We ran HSE06 on monoclinic Ba2CdWO6 (space group C2/m, No. 12) and found that its E_f is -2.4 eV/atom. We ran r2SCAN with spin-orbit coupling on trigonal SrHg2P2 (space group P-3m1, No. 164) and found that its E_g (r2SCAN+SOC) is 0.00 eV and its non-trivial energy gap calculated with r2SCAN is 0.00 eV. When monoclinic Mg2Mn3ReO8 (space group C2/m, No. 12) is calculated with r2SCAN, the crystal density is 5.56 g/cc, the energy relative to competing phases is 85 meV per atom and the cohesive energy E_c is 5.26 eV/atom. We ran r2SCAN on Sc4RuCd5 (space group P4/m) and found that its spin polarization of the current (negative for minority spin) is 0.0 %, its minimum plasma energy ħω_p over all directions is 3.56 eV, its maximum plasma frequency over all directions is 3.60 eV, its ρλ figure of merit is 17.9 10⁻¹⁶ Ω m², its ρ × λ (best axis) is 17.4 10⁻¹⁶ Ω m² and its resistivity scaling figure of merit ρ_0 × λ (worst axis) is 19.1 10⁻¹⁶ Ω m². We ran LDA on anatase HfO2 (space group I41/amd, No. 141) and found that its average volume per atom is 14 Å³ per atom. In experiments on HfO2 (P21/c), the volume is 11.53 Å³/atom (diffraction). We ran isotropic Eliashberg theory in r2SCAN on orthorhombic TcIrB4 (space group Pmm2, No. 25) and found that its r2SCAN superconducting transition temperature from isotropic Eliashberg theory is 5.1 K. When La3SnN (space group Pm-3m) is calculated with r2SCAN+rVV10, the crystal density is 6.92 g/cc, the energy relative to competing phases is -45 meV per atom, the cohesive energy E_c is 5.38 eV/atom and the DOS at the Fermi level is 0.62 per eV per atom. When LaCoH5 (space group Immm) is calculated with r2SCAN, the net magnetic moment μ is 0.0 μB/atom. When monoclinic La2RuVO6 (space group P21/c, No. 14) is calculated with r2SCAN+U, the average volume per atom is 12 Å³ per atom. We ran LDA on trigonal PtAl2 (space group P-3m1, No. 164) and found that its average DOS within approximately ±0.2 eV of the Fermi level is 0.347 states/eV per atom and its avg. Fermi velocity v_F is 7.059 10⁵ m/s. When V2(SO4)3 (space group R-3) is calculated with r2SCAN, the E_f is -1.8 eV/atom. When orthorhombic Nb2CO7 (space group Amm2, No. 38) is calculated with r2SCAN, the average volume per atom is 14 Å³ per atom.